First-principles data

* C3H9ClSi (space group P21/m), biaxial ε_∥ = +2%, (100) plane: HSE06+BSE binding energy of the lowest direct exciton 1.626 eV, energy of the lowest bright exciton 5.572 eV, refractive index at 589 nm with excitons 1.681
* C2H10BGa (space group P212121): r2SCAN+rVV10 volume 8.9 Å³ per atom [experiment: volume 10.05 Å³/atom (220 K, diffraction)]
* ordered Sr1.5Ca1.5Au2 (001) (space group Amm2), Au termination above 2 Ca: r2SCAN work function 3.02 eV
* PbCrIO6 (space group P312): r2SCAN energy above hull 62 meV/atom, cohesive energy 3.93 eV/atom, density 6.40 g/cm³, formation energy with spin-orbit coupling -1.141 eV/atom
* La2ScInO6 (space group P21/c): r2SCAN static permittivity 26.6
* ordered InAs0.875P0.125 (space group F-43m), ion: H, by: interstitial, charge: 1, directions: 1: a search for hops corrected in HSE06 (with a learned potential, which alone relaxed some or all structures) migration barrier for interstitial H⁺ along the easiest path, by HSE06 1.04 eV
* NaHoCdCl6 (space group P-31c): HSE06 (remark: 4f levels left out) calculated band gap 5.76 eV
* Sc4Bi3Se (space group Cmmm): r2SCAN+rVV10 unscreened plasma energy of free electrons 3.27 eV, least unscreened plasma energy over polarisations 3.16 eV, lowest plasmon 15.83 eV, sunlight absorbed by an opaque piece 57 %, daylight through a 10 nm film 32 %, width of hyperbolic range 0.00 eV
* ZnIn2GeN4 (space group Pmn21): r2SCAN bulk modulus 157 GPa
* In2TiO5 (space group Cmcm): r2SCAN (remark: without LO-TO splitting) top optical phonon 790 cm⁻¹
* antifluorite K2Te (110) covered by tetragonal MoSi2 (001): r2SCAN+rVV10 shortest distance across 2.75 Å, interface dipole 1.93 eV
* HoMg2 (space group P63/mmc): r2SCAN states at the Fermi level per eV per atom of its element (Ho 5d) 1.68
* La6Sn3O2 (space group I4/mmm), +1.6% biaxial strain in the (001) plane: BEEF-vdW volume 30.4 Å³ per atom
* Cu2CdGeTeSe3 (space group Cm): r2SCAN+rVV10 mean phonon frequency 139 cm-1, Debye temperature of the mean phonon frequency 266 K, widest phonon gap 36 cm-1, zero point energy 25.8 meV/atom, isochoric specific heat at 298 K 0.282 J/(g K)
* TaNbMoNi (space group F-43m): r2SCAN resistivity at 300 K 37.6 μΩ cm
* Cu2O (space group Pn-3m): LDA lowest optical phonon at the zone centre (negative if imaginary) 57.82 cm⁻¹